Simulation summary

Ti2VSe4 (space group C2/m) | r2SCAN shifted to the HSE06 gap | computed E_onset − Eg: 0.22 eV | optical absorption edge at 10 μm⁻¹ (direct transitions only): 1.19 eV | α_dir(589 nm): 44 per μm | maximum theoretical PV efficiency for a 0.5-micrometer-thick absorber (direct absorption only): 25.0 %
Ba2Ce3Se8 (space group C2/m) | r2SCAN+rVV10 | hole effective mass mh* at 13° from [100]: 1.8 m0 | hole effective mass along [010]: 1.9 m0 | hole effective mass at 13° from the c* axis: 5.5 m0
Ni15Al4Sb (space group P4/mmm) | r²SCAN | stiffness coefficient c11: 286 GPa | stiffness coefficient c12: 155 GPa | stiffness coefficient c13: 159 GPa | stiffness coefficient c33: 275 GPa | stiffness coefficient c44: 137 GPa | stiffness coefficient c66: 139 GPa
C18H14Cl2PdS2 (space group P-1) | r2SCAN+rVV10 | hull distance: 158 meV/atom | cohesive energy Ec: 5.03 eV/atom | D_calc: 1.83 g/cc
calcite-type gallium borate, temperature: 300, mass of: Ga, mass: 15.0 | Boltzmann equation in the hybrid HSE06, with Ga's mass set to 15 | ⟨κl⟩ (300 K, BTE, HSE06, one element assigned a different mass): 31.47 W/mK | maximum directional κ_lat at room temperature from the phonon BTE with HSE06 force constants and an artificial mass for one element: 33.37 W/mK | smallest eigenvalue of κ_lat (HSE06, phonon BTE, T = 300 K, one element's mass altered): 30.53 W/mK | HSE06 BTE anisotropy factor of κ_lat (max/min over directions) at room temperature with the mass of one atomic species changed: 1.09 | mean lattice thermal conductivity κl at room temperature from HSE06 Boltzmann transport, with all elements monoisotopic and one assigned a different mass: 32.01 W/mK | phonon ⟨Γ/ω⟩ at room temperature (HSE06, BTE, modified mass for one element): 0.75 %
D03 Fe3Ge, non-spin-polarized | GGA-PBEsol | volume per atom: 10.9 A^3/atom [expt.: Fe3Ge (P63/mmc): volume = 12.21 Å³/atom (diffraction)]
Fr2TlYbF6 (space group Fm-3m) | r²SCAN | Yb spin moment magnitude (with SOC): 0.88 Bohr magnetons | total ms (with SOC): 0.92 μB per formula unit
C12H20F2GeN2O2 (space group C2/c) | r2SCAN+rVV10 | hole effective mass along [010]: 4.3 m0 | hole effective mass along c: 4.7 m0
Cs3MoSe3 (space group C2/m) | r2SCAN+rVV10 shifted to the HSE06 gap | refractive index at 589 nm at 44° to the c axis: 1.65 | real part of the refractive index for E ∥ b at 589 nm: 2.24 | index of refraction at 17° to the a-axis for a wavelength of 589 nm: 2.30
V3O2Te4 (space group C2/m) | r2SCAN+rVV10 | stiffness coefficient c46: 4.5 GPa
K4Np3PuS8 (space group R-3m) | r2SCAN+rVV10 | hull distance: 0.0 meV/atom | cohesive energy Ec: 4.88 eV/atom | D_calc: 5.27 g/cc | E_form (SOC): -1.916 eV/atom
UCoGa5 (space group P4/mmm) | PET-OMat-S (machine-learned potential) | E_f: -0.32 eV/atom
K2Zn3ScF12 (space group R-3m) | r²SCAN | interband imaginary permittivity ε″ at 0.5 eV: 9.7 | interband imaginary permittivity ε″ at 0.75 eV: 0.98 | interband imaginary permittivity ε″ at 1 eV: 0.11 | interband imaginary permittivity ε″ at 1.25 eV: 0.21 | interband imaginary permittivity ε″ at 1.5 eV: 0.46 | interband imaginary permittivity ε″ at 2 eV: 0.49
HfTi5Pt6 (space group Cmmm) | r²SCAN | site-resolved magnetic moment (Hf): -0.15 Bohr magnetons
C19H16BrNO (space group P2_1) | r2SCAN+rVV10 | volume per atom: 9.7 A^3/atom
Cu2ThO4 (space group P4_2/nnm) | r2SCAN+U | E_f: -2.12 eV/atom
Sr4AuIn3 (space group P4/mmm) | r²SCAN | abs. cross section per particle volume (small sphere in water, 400–700 nm): 34 μm²/μm³ | abs. cross section per particle volume (small sphere in water, 700–1350 nm): 6.3 μm²/μm³
Rb2WF8 (space group Imm2) | r²SCAN | Rb-site Vzz: -5.33 ×10²¹ V/m² | Rb-site field-gradient asymmetry parameter: 0.80 | size of the Rb NMR quadrupolar coupling CQ: 17.2 MHz | highest Rb NQR frequency: 9.47 MHz | W-site Vzz: 18.6 ×10²¹ V/m² | W-site field-gradient asymmetry parameter: 0.74
Ta5Nb2Fe (space group Pbam) | r²SCAN | volume per atom: 17.2 A^3/atom
SrTi(PO4)2 (space group C2/c), free holes | r2SCAN+SOC | 600 K Seebeck coefficient when doped to 1e+18 carriers per cubic centimeter: 816 uV/K | 600 K Seebeck coefficient when doped to 1e+19 carriers per cubic centimeter: 617 uV/K | 600 K Seebeck coefficient when doped to 1e+20 carriers per cubic centimeter: 419 uV/K | 600 K Seebeck coefficient when doped to 1e+21 carriers per cubic centimeter: 220 uV/K
C17H14AuClN2 (space group P-1) | r2SCAN+rVV10 | average QTAIM atomic volume of N: 11.1 Å3 | average QTAIM atomic volume of H: 6.4 Å3 | average QTAIM atomic volume of Au: 30.2 Å3 | average QTAIM atomic volume of C: 10.6 Å3 | average QTAIM atomic volume of Cl: 32.9 Å3
NbNiCu2 (space group P4mm) | r²SCAN | volume per atom: 12.8 A^3/atom
Mg3WN4 (space group Pmn2_1), W vacancy | r2SCAN with HSE06 band edges (remark: further charges may be stable) | zero-phonon line (ZPL) for hole capture at q = 0: 2.73 eV | dFC (hole capture, initial charge state 0): 0.61 eV | mean phonon energy Eph for capture of a hole by the 0 charge state: 60 meV | lower bound on the Huang–Rhys factor S for hole capture in charge state 0: 10.2 | classical barrier height Eb for nonradiative h⁺ capture at q = 0: 1.85 eV | peak emission energy Eem for hole capture at charge 0 (if radiative): 2.12 eV
KHI2 (space group I4/mcm) | GGA-PBEsol (remark: without LO-TO splitting) | top zone-centre optical mode: 896 cm^-1
C10H10Cl2N2OS (space group P-1) | r2SCAN+rVV10 | hull distance: 269 meV/atom | cohesive energy Ec: 4.74 eV/atom | D_calc: 1.63 g/cc
Zr3Co8Cu (space group R3m) | r²SCAN | d ln μ/d ln V of the magnetic moment μ: 1.42 | bulk modulus: 163 GPa
Sr2Ir3O8 (space group C2/m) | r²SCAN | mean Bader charge on strontium atoms: 1.66 e | mean Bader charge on iridium atoms: 1.71 e | mean Bader charge on oxygen atoms: -1.05 e
lithium antimonide (Li3Sb) (space group Fm-3m), under +2.4% shear between [110] and [001] | r²SCAN | frequency of the lowest Γ-point optical mode (negative values denote imaginary frequencies): 151.7 cm^-1
CuMoSbO6 (space group P4_2nm) | r2SCAN+U (remark: has imaginary modes; without LO-TO splitting) | top zone-centre optical mode: 820 cm^-1
YSc2Zr2 (space group P4/mbm) | r²SCAN | CIE L*: 80 | CIELAB red-green coordinate a*: 1 | CIELAB yellow-blue coordinate b*: -2 | chroma in the CIE L*a*b* colour space: 2
Zr5As4 (space group P6_3/mcm) | PET-MAD-S 1.6 (machine-learned potential) | frequency of the lowest Γ-point optical mode (negative values denote imaginary frequencies): 92.58 cm^-1
MoRu6Co3 (space group P3m1), ε_biax = +2% in the (10-10) plane | GGA-PBEsol | computed E_gap: 0.00 eV